Formula; Space group; Case; Method; Result; expt.
orthorhombic silver(II) fluoride; Immm, no. 71; -; r2SCAN+rVV10; volume 13.6 Å³ per atom; AgF2 (Pbca): volume = 13.80 Å³/atom (diffraction)
Sc2RuZn; P4/mmm; -; r2SCAN; "shear modulus 51.6 GPa; Young's modulus 133 GPa; Poisson ratio 0.29; density 6.09 g/cm³; hydrostatic bulk modulus 104 GPa; universal anisotropy index 0.17"; -
monoclinic IrCuCdH6; C2, no. 5; -; r2SCAN; "energy above hull 35 meV/atom; cohesive energy 2.93 eV/atom; density 6.83 g/cm³; formation energy with spin-orbit coupling -0.025 eV/atom"; -
tetragonal La2CoIr3Ge4; P-4m2, no. 115; -; r2SCAN; bulk modulus 147 GPa; -
Pb8Zn(BO3)6; R-3; -; r2SCAN; "highest phonon frequency 1309 cm-1; highest longitudinal phonon frequency at gamma 1309 cm-1; mean phonon frequency 424 cm-1; Debye temperature of the mean phonon frequency 813 K; widest phonon gap 262 cm-1; zero point energy 78.8 meV/atom"; -
Ti4CN3; Pm-3m; -; r2SCAN; magnetic moment 0.00 μB per atom; -
chalcopyrite ZnSiAs2; I-42d; -; r2SCAN; "field gradient Vzz (Zn) 1.14 ×10²¹ V/m²; field gradient's asymmetry (Zn) 0.00; quadrupole coupling size (Zn) 3.36 MHz; highest NQR line (Zn) 1.01 MHz; field gradient Vzz (Si) 0.013 ×10²¹ V/m²; field gradient's asymmetry (Si) 0.00"; -
tetragonal Cu2AlBSe4(110) surface; I-4, no. 82; outermost layer CuBSe2, subsurface Se, from the bulk band edges; r2SCAN; surface electron affinity 3.40 eV; -